{"formula": "ScNbP2", "sg": "R-3m", "case": "on the lattice of ScZrP2", "xc": "DFT-PBEsol", "remark": "without LO-TO splitting", "highest zone-center phonon frequency [cm-1]": 338}
{"formula": "HgCdTe2", "sg": "R3m", "case": "p-type transport", "xc": "HSE06 + spin-orbit coupling", "highest power factor over relaxation time (300 K) [×10¹⁰ W/(m K² s)]": 5.0, "highest power factor over relaxation time (600 K) [×10¹⁰ W/(m K² s)]": 14, "highest power factor over relaxation time (900 K) [×10¹⁰ W/(m K² s)]": 26}
{"formula": "C42H24N4", "sg": "P-1", "xc": "r2SCAN+rVV10", "energy above hull [meV/atom]": 234, "cohesive energy [eV/atom]": 5.61, "density [g/cm³]": 1.39}
{"formula": "Au(001)/InP(001) interface with Se on the P site", "case": "impurity sheet density 1.43×10¹⁴ cm⁻²", "xc": "DFT-r2SCAN", "remark": "the reference site may not be converged; a lone dopant may differ; an idealized interface; this method failed its lab check on Si and Ge", "segregation energy (from the interior of InP) [eV]": -0.81}
{"formula": "AgMnIn4S8", "sg": "R3m", "xc": "DFT-r2SCAN", "plasma frequency [eV]": 0.91, "rms Fermi velocity [×10⁵ m/s]": 1.82, "resistivity times mean free path [×10⁻¹⁶ Ω m²]": 130, "lowest plasma frequency [eV]": 0.57, "highest plasma frequency [eV]": 1.03, "resistivity times mean free path along best axis [×10⁻¹⁶ Ω m²]": 101}
{"formula": "Ti4CuInN2", "sg": "P-6m2", "xc": "optPBE-vdW", "calculated band gap [eV]": 0.00}
{"formula": "Zr2TiS6", "sg": "C2/m", "xc": "r2SCAN+rVV10", "isochoric specific heat at 298 K [J/(g K)]": 0.477}
{"formula": "Mg2TiRh5B2", "sg": "P4/mbm", "xc": "DFT-r2SCAN", "plasma frequency [eV]": 3.53, "rms Fermi velocity [×10⁵ m/s]": 5.32, "resistivity times mean free path [×10⁻¹⁶ Ω m²]": 22.5, "lowest plasma frequency [eV]": 2.92, "highest plasma frequency [eV]": 4.50, "resistivity times mean free path along best axis [×10⁻¹⁶ Ω m²]": 14.6}
{"formula": "tetragonal scheelite bismuth vanadate", "case": "interstitial Bi (Bi_{i}), in the growth environment that most promotes this defect", "xc": "r2SCAN with HSE06 band edges", "formation energy with Fermi level at valence band top (charge +3) [eV]": -2.87, "formation energy with Fermi level at valence band top (charge +2) [eV]": -0.31}
{"formula": "CoGe(110) [C2/m]/ZrS3(001) [P21/m] Schottky contact", "xc": "r2SCAN+rVV10 with HSE06 band edges", "remark": "this method failed a lab check: a barrier's change between two metals on one substrate", "electron barrier [eV]": 0.225, "hole barrier [eV]": 1.74}
{"formula": "VMoO5 (vanadyl molybdate)", "sg": "P4/n", "observed": "ordered moment = 0.41 μB (for V, 2 K, neutron powder diffraction)", "xc": "revPBE", "spin moment of V [μB]": 0.52}
{"formula": "SrZr4(PO4)6", "sg": "R-3", "case": "N-on-O substitution (N_{O}), 18f (0.0, 0.18, 0.09)", "xc": "r2SCAN with HSE06 band edges", "unpaired electrons (charge +1)": 2, "unpaired electrons (charge 0)": 1, "unpaired electrons (charge -1)": 0.00}
{"formula": "wurtzite beryllium oxide", "sg": "P63mc", "case": "B–B defect pair (B_{Be}–B_{Be})", "xc": "DFT-HSE06", "remark": "the host may rearrange around B_Be–B_Be(-4); B_Be–B_Be(-4) may not be converged", "metastable transition level above valence band (-3/-4) [eV]": 7.61, "metastable transition level below conduction band (-3/-4) [eV]": 1.96}
{"formula": "MgCdZn2Se4", "sg": "I-42m", "case": "Cd vacancy (V_{Cd})", "xc": "r2SCAN+rVV10 with HSE06 band edges", "remark": "further charges may be stable", "transition level above valence band (-1/-2) [eV]": 1.27, "transition level below conduction band (-1/-2) [eV]": 1.16}
{"formula": "Hf2ZnC", "sg": "R3m", "xc": "DFT-r2SCAN", "states at Fermi level with spin-orbit coupling [per eV per atom]": 0.66, "cohesive energy with spin-orbit coupling [eV/atom]": 5.86}
{"formula": "TaNb6WC4", "sg": "P3m1", "case": "pressure: 2 GPa", "xc": "DFT-r2SCAN", "change in volume [%]": -0.794}
{"formula": "3R-tungsten disulfide", "sg": "R3m", "case": "at T = 600 K", "xc": "r2SCAN+rVV10", "lattice thermal conductivity [W/(m K)]": 61, "isotopically pure lattice thermal conductivity [W/(m K)]": 70, "lattice thermal conductivity in 100 nm grains [W/(m K)]": 24, "lattice thermal diffusivity [mm²/s]": 28, "isochoric heat capacity [MJ/(m³ K)]": 2.19, "heat capacity weighted anharmonic linewidth percent of frequency": 0.34}
{"formula": "YFe4Ga8", "sg": "I4/mmm", "xc": "DFT-r2SCAN", "elastic constant (C11) [GPa]": 192, "elastic constant (C12) [GPa]": 84.1, "elastic constant (C13) [GPa]": 52.2, "elastic constant (C33) [GPa]": 203, "elastic constant (C44) [GPa]": 52.7, "elastic constant (C66) [GPa]": 56.3}
{"formula": "YFe4P2", "sg": "P42/mnm", "xc": "DFT-r2SCAN", "formation energy [eV/atom]": -0.65}
{"formula": "EuPd3Al2", "sg": "P6/mmm", "xc": "DFT-r2SCAN", "colour CIELAB (L*)": 86, "colour CIELAB (a*)": -2, "colour CIELAB (b*)": 13, "colour CIELAB (C*)": 13}
{"formula": "HfInSeS", "sg": "R3m", "xc": "DFT-HSE06", "calculated band gap [eV]": 0.00}
{"formula": "Y5P4Se", "sg": "C2/m", "xc": "DFT-r2SCAN", "states at the Fermi level per eV per atom of its element (Y 4d)": 0.29, "states at the Fermi level per eV per atom of its element (P 3p)": 0.059, "states at the Fermi level per eV per atom of its element (Se 4p)": 0.043}
{"formula": "MnPdPt4As", "sg": "P4/mmm", "xc": "DFT-r2SCAN", "shear modulus [GPa]": 71.2, "Young's modulus [GPa]": 191, "Poisson ratio": 0.34, "density [g/cm³]": 15.3, "hydrostatic bulk modulus [GPa]": 200, "universal anisotropy index": 0.40}
{"formula": "Sc4InS2", "sg": "Cmcm", "xc": "DFT-r2SCAN", "resistivity at 300 K (a) [μΩ cm]": 43, "resistivity at 300 K (b) [μΩ cm]": 62, "resistivity at 300 K (c) [μΩ cm]": 130}